Simulation summary

r2SCAN gives BaAlF6 (Fm-3m) an E_f of -3.4 eV atom⁻¹.

vdW-DF2 gives AlB2-type CrB2 (P6/mmm) an E_f of -0.2 eV atom⁻¹. Measurements on it find a formation enthalpy of -119.4 kJ/mol (298 K, solute-solvent drop calorimetry).

MACE-MPA-0 (machine-learned potential) gives ZrCo3Ge2Si2 (Pm) an E_f of -0.3 eV atom⁻¹.

r2SCAN predicts that La2Ni12P7 (P-6) has an E_f of -0.8 eV atom⁻¹.

PET-OMat-S (machine-learned potential) gives SrZnP (C2/m) an E_f of -0.7 eV atom⁻¹.

r2SCAN predicts that Zn3MoO6 (P63/mcm) has an E_f of -1.5 eV atom⁻¹.

PBEsol predicts that Sn5Si10C (P3m1) has an E_f of 0.3 eV atom⁻¹.

r2SCAN+SOC predicts that Ti2TaSn (Cmcm) has an E_f of -0.3 eV atom⁻¹.

r2SCAN predicts that Ti3W (P21/m) has an E_f of 0.0 eV atom⁻¹.

r2SCAN predicts that Y3ScO6 (R3) has an E_f of -3.8 eV atom⁻¹.

r2SCAN+rVV10 predicts that RbCuI2Cl6 (P-1) has an E_f of -0.8 eV atom⁻¹.

PBEsol gives Rb2LiAlH6 (P-3m1) an E_f of -0.3 eV atom⁻¹.

r2SCAN+U predicts that Ba3Y2NpO9 (Immm) has an E_f of -3.4 eV atom⁻¹.

MACE-MPA-0 (a learned potential that was trained on PBE), at its own relaxed structure and not DFT's predicts that B1 cerium monosulfide has an E_f of -2.0 eV atom⁻¹. As measured, it has a formation enthalpy of -468 kJ/mol, or -2.43 eV/atom (298 K, solution calorimetry).

PBEsol gives orthorhombic palladium disulfide an E_f of -0.3 eV atom⁻¹. Experimentally, PdS2 (Pbca) has a formation enthalpy of -81.2 kJ/mol (298 K).

PET-MAD-S 1.6 (machine-learned potential) gives Tl2HgSe2 (Pbam) an E_f of -0.4 eV atom⁻¹.

r2SCAN gives Fe6NiP4 (P-6m2) an E_f of -0.3 eV atom⁻¹.

r2SCAN predicts that CaMg2Cu9 (R-3m) has an E_f of -0.1 eV atom⁻¹.

PET-OMat-S+D3(BJ) (machine-learned potential) gives MgTiN2 (Pnma) an E_f of -1.4 eV atom⁻¹.

r2SCAN predicts that In4Ga2N3As3 (P3m1) has an E_f of -0.1 eV atom⁻¹.

PET-OMat-S (machine-learned potential) gives Sc5Ga3N8 (Cmmm) an E_f of -1.2 eV atom⁻¹.

SCAN predicts that NaV2O4 (C2/c) has an E_f of -2.6 eV atom⁻¹.

r2SCAN+rVV10 gives Rb2PbSeS2 (P-1) an E_f of -0.9 eV atom⁻¹.

vdW-DF2 predicts that inverse spinel ferrous orthotitanate (Imma) has an E_f of -2.1 eV atom⁻¹. In experiments on Fe2TiO4 (spinel, Fd-3m), the formation enthalpy is -1501.2 kJ/mol, or -2.2227 eV/atom (298 K).